Fe3Ir4Ga [P4/mmm] was studied in optB88-vdW, where its theoretical bandgap energy equals 0.00 eV.
ErWC2 [Pnma] was studied in r²SCAN (remark: 4f levels left out), where its theoretical bandgap energy equals 0.00 eV.
Within r²SCAN+D3, orthorhombic palladium diselenide is found to have a theoretical bandgap energy of 0.00 eV. Measurements on it find a band gap of 0.4 eV (thermal gap).
Within HSE, CsTlIn2ICl3 [Pm] (at the lattice parameters of RbTlIn2ICl3) is found to have a theoretical bandgap energy of 2.76 eV.
LiCe4OS6 [P63mc] was studied in HSE, where its theoretical bandgap energy equals 0.10 eV.
Within HSE, LaPt4Zn [F-43m] is found to have a theoretical bandgap energy of 0.00 eV.
Within HSE, YNiAs [P-6m2] is found to have a theoretical bandgap energy of 0.00 eV.
Within HSE, C13H16O5 [C2] is found to have a theoretical bandgap energy of 5.21 eV.
ScMo5 [C2/m] was studied in HSE, where its theoretical bandgap energy equals 0.00 eV.
Within G0W0@PBE, NaAsS2 [P2_1/c] (geometry optimized with r2SCAN) is found to have a theoretical bandgap energy of 2.32 eV. Experiment gives NaAsS2 (P21/c) a band gap of 2.23 eV.
Within HSE, TlFeScCl6 [C2] is found to have a theoretical bandgap energy of 3.70 eV.
CaAg2S2 [P-3m1] was studied in HSE, where its theoretical bandgap energy equals 1.85 eV.
β-cryolite (sodium aluminum fluoride) [Immm] was studied in HSE, where its theoretical bandgap energy equals 8.32 eV.
Rb4HCl2Br [P2/m] (-0.5% axial strain in the [100] direction) was studied in B1WC, where its theoretical bandgap energy equals 4.63 eV.
CsS4 [Pbcm] was studied in HSE, where its theoretical bandgap energy equals 2.17 eV.
Ba2VInAl2S8 [P-42m] (at the lattice parameters of Sr2VInAl2S8) was studied in HSE, where its theoretical bandgap energy equals 2.64 eV.